DFT results

r²SCAN+rVV10 gives Cu1 Gd1 Hg6 S8 Se8 Zn8 (Cm) a bulk modulus of 64 GPa.
GGA-PBEsol gives ordered Mg0.2Hg0.8Se (I-4m2) a bulk modulus of 50 GPa.
r²SCAN gives Cr1 Pd1 Te3 (R-3) a bulk modulus of 64 GPa.
GGA-PBEsol predicts that cesium lead triiodide (Cmcm) has a bulk modulus of 15 GPa. Experimentally, CsPbI3 (Pnma) has a bulk modulus of 14 GPa (powder, synchrotron XRD in a diamond anvil cell).
PET-OMAD-S (machine-learned potential) gives ordered Zn0.4Cd0.6S0.6Te0.4 (C2) a bulk modulus of 55 GPa.
r²SCAN gives fluorite-type copper dialuminide a bulk modulus of 108 GPa. In the lab, CuAl2 (I4/mcm) shows a bulk modulus of 117 GPa (powder, equation of state fit).
r²SCAN gives yttrium carbodiimide (C2/m) a bulk modulus of 109 GPa.
r²SCAN gives Ag2 Bi1 La1 S4 (P2/m) a bulk modulus of 63 GPa.
GGA-PBEsol predicts that MoMgZn2 (P4/mmm) has a bulk modulus of 108 GPa.
DFT-LDA gives Ba4 F1 O3 (Pm-3m) a bulk modulus of 89 GPa.
r²SCAN+U gives Cr1 Fe1 Mg14 O16 (Pmmm) a bulk modulus of 167 GPa.
r²SCAN predicts that Pd9 Sc2 V1 (P4/mmm) has a bulk modulus of 167 GPa.